According to r2SCAN, Sr3CaIr2O9 [P21/c] (at 600 K) has a cubic forces at classical thermal displacements percent of harmonic of 22, a four phonon percent of heat carrying phonons scattering of 14 and a tunnelling percent of conductivity of 34.

According to r2SCAN, NaEuMnH6 [F-43m] has a distance to the next valence band of its spin of 0.00 eV and a distance to the valence top of the other spin of 1.57 eV.

According to r2SCAN, Zr2Al [I4/mcm] (+4.5% uniaxial strain along [100]) (remark: without LO-TO splitting) has a top optical phonon of 364 cm-1.

According to r2SCAN, Hf2Zr5TlC6Bi [P3m1] has an energy of formation of -0.9 eV/atom.

At the HSE06 level, Cs2AuBi [Cmcm] (+3% biaxial strain in the (001) plane, other dimensions held) shows a calculated band gap of 1.1 eV.

At the r2SCAN level, CaYS2 [R-3m] shows a highest phonon energy of 36 meV.

According to HSE06, LiMnF4 [P2_1/c] has a sizes of the largest moments within atomic spheres (Mn) of 3.28 μB.

At the r2SCAN level, a (110) film of CsSnS3 (about 7 Å thick) shows an electron affinity of 2.9 eV.

According to DD-RSH-CAM, an O-site vacancy in Sr6YAl(BO3)6 [R-3] (Wyck. 18f, x/a = 0.01, y/b = 0.26, z/c = 0.2) has a transition level above valence band (+2/0) of 5.44 eV, a transition level below conduction band (+2/0) of 3.45 eV, a transition level above valence band (0/-1) of 7.60 eV, a transition level below conduction band (0/-1) of 1.30 eV, a transition level above valence band (-1/-2) of 8.05 eV and a transition level below conduction band (-1/-2) of 0.85 eV.

According to r2SCAN, SrInAlGe2 [P3m1] has a field gradient Vzz (Sr) of -0.05 ×10²¹ V/m², a field gradient's asymmetry (Sr) of 0.00, a quadrupole coupling size (Sr) of 0.337 MHz, a highest NQR line (Sr) of 0.056 MHz, a field gradient Vzz (In) of 2.54 ×10²¹ V/m² and a field gradient's asymmetry (In) of 0.00.

At the PET-MAD-S 1.6 (machine-learned potential) level, rock-salt NbC [Fm-3m] (+0.75% uniaxial strain along [111]) shows a volume of 11 Å³/atom. In experiments on unstrained NbC (Fm-3m), the volume is 11.16 Å³/atom (diffraction).

At the r2SCAN+U level, Y2Mn2O5 [Pnnm] shows a volume of 14 Å³/atom.

At the r2SCAN+rVV10 level, C20H8Cl2N4O4 [P2_1/c] shows an electrons per atom (filled shells, N 2p) of 3.6, a band centre from the valence band top (filled shells, N 2p) of -4.37 eV, an electrons per atom (filled shells, Cl 3p) of 5.1 and a band centre from the valence band top (filled shells, Cl 3p) of -2.44 eV.

According to optB88-vdW, Co2P [P-62m] has a density of states within about 0.4 eV of the Fermi level of 1.029 states/eV per atom, a spin polarisation near the Fermi level of -47.38 % and a largest spin moment on one atom of 0.722 μB.

At the r2SCAN with HSE06 band edges level, a substitutional Zr impurity at the Y site in Y2ZnS4 [Pnma] (4a (0, 0, 0), allowed μi giving the lowest defect ΔHf) shows a formation energy with Fermi level in mid gap of -0.08 eV.

At the r2SCAN level, AgZn2Al [Pmmm] shows a states at the Fermi level per eV per atom of its element (Ag 4d) of 0.057, a states at the Fermi level per eV per atom of its element (Zn 3d) of 0.009 and a states at the Fermi level per eV per atom of its element (Al 3p) of 0.33.